Computed values

PBEsol+DMFT gives In2RuMg6 (No. 189) a coefficient of the T-linear term in the electronic heat capacity of 10.593 mJ/(mol K²).
r2SCAN+U gives alpha-NaFeO2 (R-3m) a constant-volume heat capacity at 50 K of 6.4 J/(mol K), a constant-volume heat capacity at 100 K of 28.8 J/(mol K), a constant-volume heat capacity at 200 K of 64.4 J/(mol K), a constant-volume heat capacity at 298 K of 80.4 J/(mol K), a constant-volume heat capacity at 600 K of 94.0 J/(mol K) and a constant-volume heat capacity at 1000 K of 97.6 J/(mol K). As measured, NaFeO2 (phase not stated) has a heat capacity of 84.52 J/(mol K) (298.15 K, 98.6% pure).
r2SCAN gives SnPu3Li3S8 (No. 166) a hull distance of 37 meV atom⁻¹, a cohesive energy per atom of 4.38 eV/atom, an electronic density of states at the Fermi level N(E_F) of 0.22 per eV per atom, an unrenormalised electronic heat capacity coefficient of 7.7 mJ/(mol K²), a calculated density of 5.58 g/cm3 and a formation enthalpy with spin-orbit coupling of -1.606 eV/atom.
r2SCAN gives Pb2Mg2Rb3Cs (No. 6) a phonon entropy at 50 K of 124.8 J/(mol K), a phonon entropy at 100 K of 234.4 J/(mol K), a phonon entropy at 200 K of 361.6 J/(mol K), a phonon entropy at 298 K of 438.4 J/(mol K), a phonon entropy at 600 K of 576.8 J/(mol K) and a phonon entropy at 1000 K of 678.4 J/(mol K).
r2SCAN+U gives TiAl2MnO6 (No. 146) a phonon entropy at 50 K of 3 J/(mol K), a phonon entropy at 100 K of 21 J/(mol K), a phonon entropy at 200 K of 80 J/(mol K), a phonon entropy at 298 K of 141 J/(mol K), a phonon entropy at 600 K of 284 J/(mol K) and a phonon entropy at 1000 K of 404 J/(mol K).
r2SCAN gives ZnAuPt4 (No. 123) a hull distance of 65 meV atom⁻¹, a cohesive energy per atom of 4.79 eV/atom, an electronic density of states at the Fermi level N(E_F) of 0.62 per eV per atom, an unrenormalised electronic heat capacity coefficient of 8.70 mJ/(mol K²), a calculated density of 18.91 g/cm3 and a formation enthalpy with spin-orbit coupling of -0.184 eV/atom.
r2SCAN gives Mo2Sc2C3 (No. 12) a hull distance of 0.0 meV atom⁻¹, a cohesive energy per atom of 6.55 eV/atom, an electronic density of states at the Fermi level N(E_F) of 0.32 per eV per atom, an unrenormalised electronic heat capacity coefficient of 5.32 mJ/(mol K²) and a calculated density of 5.79 g/cm3.
r2SCAN predicts that C15 W2Zr has a phonon entropy at 50 K of 7.2 J/(mol K), a phonon entropy at 100 K of 30.9 J/(mol K), a phonon entropy at 200 K of 71.7 J/(mol K), a phonon entropy at 298 K of 99.3 J/(mol K), a phonon entropy at 600 K of 150.3 J/(mol K) and a phonon entropy at 1000 K of 188.1 J/(mol K).
PBEsol+DMFT predicts that the Rh2CaGe2(100) surface (No. 139) (4.1 Å film) has a coefficient of the T-linear term in the electronic heat capacity of 8.110 mJ/(mol K²).
r2SCAN predicts that CeTi2O6 (C2/c) has a constant-volume heat capacity at 50 K of 23.4 J/(mol K), a constant-volume heat capacity at 100 K of 66.6 J/(mol K), a constant-volume heat capacity at 200 K of 135.0 J/(mol K), a constant-volume heat capacity at 298 K of 171.9 J/(mol K), a constant-volume heat capacity at 600 K of 208.8 J/(mol K) and a constant-volume heat capacity at 1000 K of 218.7 J/(mol K). When CeTi2O6 (C2/m) is measured, the heat capacity is 173 J/(mol K) (298.15 K, adiabatic calorimetry).
r2SCAN gives Sn2CuS4 (No. 227) a hull distance of 46 meV atom⁻¹, a cohesive energy per atom of 3.60 eV/atom, an electronic density of states at the Fermi level N(E_F) of 0.41 per eV per atom, an unrenormalised electronic heat capacity coefficient of 6.79 mJ/(mol K²), a calculated density of 4.80 g/cm3 and a formation enthalpy with spin-orbit coupling of -0.419 eV/atom.
PBEsol+DMFT predicts that δ1-molybdenum mononitride (MoN) has a coefficient of the T-linear term in the electronic heat capacity of 3.034 mJ/(mol K²).